{"compound": "BaCaCdAg", "space_group": "Amm2", "method": "PBEsol", "volume per atom [A^3/atom]": 32.1}
{"compound": "Ca2Cu2In", "space_group": "Immm", "method": "r2SCAN", "volume per atom [A^3/atom]": 22.3}
{"compound": "černýite (copper cadmium tin sulfide)", "system": "-0.5% uniaxial strain along [100]", "method": "r2SCAN", "volume per atom [A^3/atom]": 21.2}
{"compound": "Nb3MoRu2", "space_group": "P4/mmm", "system": "+1% biaxial strain in the (001) plane", "method": "BEEF-vdW", "volume per atom [A^3/atom]": 16.5}
{"compound": "CdIn2UCl8", "space_group": "P2/m", "method": "r2SCAN+U", "volume per atom [A^3/atom]": 32.5}
{"compound": "ZnCd4S2Se3", "space_group": "R3m", "method": "PBEsol", "volume per atom [A^3/atom]": 25.6}
{"compound": "tungsten diselenide (WSe2)", "space_group": "Pmn21", "system": "at 8 GPa", "method": "GFN1-xTB (tight binding)", "volume per atom [A^3/atom]": 17.5, "experiment": "WSe2 (P63/mmc) at ambient pressure: volume 20.15 Å³/atom (diffraction)"}
{"compound": "KMo3Se3", "space_group": "P63/m", "method": "r2SCAN", "volume per atom [A^3/atom]": 23.4}
{"compound": "baddeleyite titanium dioxide", "system": "+1% uniaxial strain along [010]", "method": "HSE06", "volume per atom [A^3/atom]": 9.6, "experiment": "unstrained TiO2 (P21/c): volume 8.68 Å³/atom (diffraction)"}
{"compound": "BaBi2Al2O7", "space_group": "R32", "method": "HSE06", "volume per atom [A^3/atom]": 17.8}
{"compound": "Ti2WGe2", "space_group": "P4/mbm", "method": "PET-OMat-S (machine-learned potential)", "volume per atom [A^3/atom]": 15.7}
{"compound": "Ni1.5Rh0.5Si", "space_group": "Pnma", "system": "random alloy", "method": "r2SCAN", "volume per atom [A^3/atom]": 11.4}
{"compound": "zinc-blende copper(I) fluoride", "method": "r2SCAN+D4", "volume per atom [A^3/atom]": 13.5}
{"compound": "In4Ga2P3As3", "space_group": "P3m1", "method": "PET-OMat-S (machine-learned potential)", "volume per atom [A^3/atom]": 26.1}
{"compound": "Gd3TaO7", "space_group": "Pnma", "method": "r2SCAN", "volume per atom [A^3/atom]": 13.7}
{"compound": "Zr6O2N", "space_group": "P-31m", "method": "r2SCAN", "volume per atom [A^3/atom]": 16.2}
{"compound": "Zn2Ni3Si", "space_group": "R-3m", "method": "mBEEF", "volume per atom [A^3/atom]": 11.9}
{"compound": "PdCo2PtGe2", "space_group": "Amm2", "system": "at 3 GPa", "method": "r2SCAN", "volume per atom [A^3/atom]": 13.7}
{"compound": "pyroxene-type BiGaO3", "system": "+1.5% biaxial strain in the (010) plane", "method": "PBEsol", "volume per atom [A^3/atom]": 14.1}
{"compound": "LuSeF", "space_group": "Cmcm", "method": "PBEsol", "volume per atom [A^3/atom]": 20.1}
{"compound": "AgMnUSe4", "space_group": "Imma", "method": "r2SCAN", "volume per atom [A^3/atom]": 25.0}